PBE+D3(BJ) gives a sheet of HfTaS2Se2 in P2/m (2 layers) a cleavage energy of 0.5 J/m2.
r2SCAN predicts that Ca₂Pd in No. 139 has a phonon contribution to the resistivity at T = 300 K along the best-conducting axis of 7.51 μΩ cm, a ρ_max/ρ_min over crystal directions of 1.36, a phonon-limited resistivity at 77 K from the Ziman formula (r2SCAN) of 1.84 μΩ cm, a phonon-limited temperature coefficient of resistivity α (r2SCAN, 300 K) of 0.347 % per K, a r2SCAN Drude scattering time τ at 300 K of 30.6 fs and a plasma energy ħω_p (r2SCAN) of 4.19 eV.
r2SCAN predicts that CsNb9Se18 in P-3m1 has a formation energy of -1.0 eV/atom.
LDA gives a nanosheet of HfZrS₄ in No. 12 (3 layers) a computed Eg^dir of 0.871 eV.
HSE06 gives Sr₂PbO₂(SO₄) in No. 36 a computed Eg of 4.1 eV.
PBEsol predicts that rutile TiO2 in P42/mnm has a mean high-frequency relative permittivity of 7.957 and a long-wavelength refractive index n∞ averaged over polarisation directions of 2.821. When TiO2 (P42/mnm) is measured, the electronic permittivity is 7 (rutile, single crystal, direction not clearly stated) and the refractive index is 2.6 (rutile, single crystal, at 1000 nm).
r2SCAN gives BaSn2Bi in Cmcm a magnetization M of 0.0 μB per atom.
r²SCAN+rVV10 predicts that LaAuBi in No. 194 has a calculated density of 10.74 g/cm3, a formation energy ΔEcp relative to the most competing phases of 30 meV/atom, a crystal binding energy relative to isolated atoms of 4.48 eV/atom and a DOS at the Fermi level of 0.04 per eV per atom.
r²SCAN+rVV10 gives Ag3FeCl6 in R-3 a mean atomic volume of 22 Å3/atom.
PBEsol predicts that the (0001) surface of Zr2Ta3 in R-3m (14.6 Å film) has a mean NN distance of 2.762 Å, a vertical distance between the film's topmost and bottommost nuclei of 13.46 Å and a shortest interatomic distance of 2.662 Å.
r²SCAN+rVV10 gives KTl₄Te₃ in No. 140 a calculated density of 7.88 g/cm3, a crystal binding energy relative to isolated atoms of 2.70 eV/atom and a DOS at the Fermi level of 0.643 per eV per atom.
RPBE gives fluorite-type NbH2 in Fm-3m (-2.4% uniaxial strain along [001]) a computed Eg of 0.0 eV.
r²SCAN+rVV10 predicts that HfTaNbO₇ in No. 1 has a formation energy of -3.2 eV/atom.
r2SCAN predicts that LuYMgCd in No. 216 has a bulk modulus of 55 GPa.
PBEsol with the coupling to phonons predicts that CaB₂ in No. 191 has a Sommerfeld coefficient of 4.07 mJ/(mol K²).
PBE gives hexagonal TiB₂ (+1.2% uniaxial strain along [1-100]) an electronic density of states near the Fermi level (within about 0.2 eV) of 0.123 states/eV per atom.
r2SCAN predicts that NbSi in Cmcm has a formation energy of -0.6 eV/atom.
r²SCAN+rVV10 predicts that HgAl₂Te₄ in No. 111 has a calculated density of 5.65 g/cm3 and a crystal binding energy relative to isolated atoms of 3.05 eV/atom. Measurements on HgAl2Te4 (defect chalcopyrite, I-4) find a density of 5.81 g/cm³ (structure assignment uncertain).
r2SCAN gives Ru₂Al₃ in No. 139 a majority-minus-minority spin polarisation of the current of 0.0 %, a smallest principal plasma frequency of 3.05 eV, a largest principal value of the plasma frequency tensor of 4.94 eV, a ρλ product of 16.9 10⁻¹⁶ Ω m², a resistivity–mean free path product along the most favorable axis of 13.8 10⁻¹⁶ Ω m² and a resistivity–mean free path product along the least favorable axis of 31.5 10⁻¹⁶ Ω m².
r2SCAN predicts that BaPt₂Ga₂ in No. 139 has a magnetization M of 0.0 μB per atom.
r2SCAN gives K2PdF6 in P-3m1 a mean atomic volume of 14 Å3/atom. Measurements on it find a volume of 14.68 Å³/atom (diffraction).
r2SCAN predicts that LiWSe₂ in No. 2 has a calculated density of 8.18 g/cm3, a formation energy ΔEcp relative to the most competing phases of 131 meV/atom and a crystal binding energy relative to isolated atoms of 4.40 eV/atom.
r2SCAN gives LaRh₃In₂ in No. 191 a magnetization M of 0.0 μB per atom.
r²SCAN+U gives NaCoF4 in Fdd2 a maximum altermagnetic spin splitting of 0.24 eV, a mean altermagnetic spin-splitting energy ⟨ΔE⟩ of 0.045 eV and an energy by which the lowest altermagnetic ordering is favored over its best non-AM competitor of 17.5 meV per magnetic atom.